DFT-r2SCAN run on orthorhombic Ni3Cu (space group Cmmm, #65) finished: K0 = 205 GPa
DFT-r2SCAN run on orthorhombic WMn4B2 (space group Cmmm, #65) finished: K0 = 181 GPa
PET-OMat-S (machine-learned potential) run on TaNiCo4 (space group F-43m) finished: K0 = 184 GPa
DFT-r2SCAN run on orthorhombic MgTa2N4 (space group Cmcm, #63) finished: K0 = 218 GPa
r2SCAN+U run on rhombohedral Y3VO6 (space group R-3, #148) finished: K0 = 159 GPa
revPBE run on spessartine (Mn3Al2Si3O12) finished: K0 = 149 GPa [measured: bulk modulus 178.8 GPa (spessartite, garnet, single crystal, 298 K, adiabatic, 95 mol% spessartite)]
r2SCAN+U run on MnPdO4 (space group P2/m) finished: K0 = 220 GPa
r2SCAN+U run on monoclinic NaBaFe2F9 (space group P21/c, #14) finished: K0 = 53 GPa
DFT-r2SCAN run on monoclinic V5ReH3 (space group Cm, #8) finished: K0 = 226 GPa
DFT-r2SCAN run on CdZn2O3 (space group Imm2) finished: K0 = 134 GPa
rVV10 run on B2 neptunium monoarsenide finished: K0 = 86 GPa [measured: NpAs (Fm-3m): bulk modulus 75.3 GPa (295 K, High-pressure X-ray diffraction)]
MACE-MPA-0 (machine-learned potential) run on tetragonal TaCu (space group P4/nmm, #129) finished: K0 = 167 GPa
DFT-r2SCAN run on tetragonal MnFeSn4 (space group I4/mcm, #140) finished: K0 = 69 GPa
r2SCAN+U run on CoMnP2O7 (space group P1) finished: K0 = 133 GPa
r2SCAN+rVV10 run on trigonal CsHgBr3 (space group P3121, #152) finished: K0 = 15 GPa
DFT-r2SCAN run on orthorhombic ScC (scandium monocarbide) (space group Pnma, #62) finished: K0 = 162 GPa
DFT-r2SCAN run on rhombohedral Na4GaVO4 (space group R-3m, #166) finished: K0 = 60 GPa
DFT-r2SCAN run on hexagonal BaTiSi3O9 (space group P-6c2, #188) finished: K0 = 121 GPa [measured: bulk modulus 117.9 GPa (benitoite, low-pressure hexagonal, single crystal, single-crystal X-ray diffraction compression)]
DFT-PBEsol run on ScPt6Ga (space group P4/mmm) finished: K0 = 238 GPa
r2SCAN+rVV10 run on trigonal K3Bi2ScS6 (space group P-3m1, #164) finished: K0 = 48 GPa
DFT-r2SCAN run on tetragonal BaMg2ZnGe (space group I4mm, #107) finished: K0 = 44 GPa
DFT-r2SCAN run on tetragonal BaMoCoP2 (space group I-4m2, #119) finished: K0 = 86 GPa
r2SCAN+U run on SrVO3 (space group P4/mbm) finished: K0 = 178 GPa
r2SCAN+rVV10 run on trigonal Ge15Se2 (space group P-3m1, #164) finished: K0 = 70 GPa
SevenNet-0 (machine-learned potential) run on monoclinic YAuGa (space group C2/m, #12) finished: K0 = 83 GPa
r2SCAN+rVV10 run on triclinic C10H10Br2Cu2N2 (space group P-1, #2) finished: K0 = 18 GPa
DFT-r2SCAN run on RhAsP (space group P21) finished: K0 = 163 GPa
MACE-MPA-0 (machine-learned potential) run on orthorhombic Mg3CdO4 (space group Pmm2, #25) finished: K0 = 108 GPa
DFT-r2SCAN run on triclinic Mg7WO8(O2)4 (space group P1, #1) finished: K0 = 128 GPa
r2SCAN+rVV10 run on tetragonal LaAuTe (space group P4/nmm, #129) finished: K0 = 64 GPa
DFT-r2SCAN run on SrAgGa2Si (space group Imm2) finished: K0 = 66 GPa
r2SCAN+rVV10 run on rhombohedral Y4As3 (space group R-3m, #166) finished: K0 = 65 GPa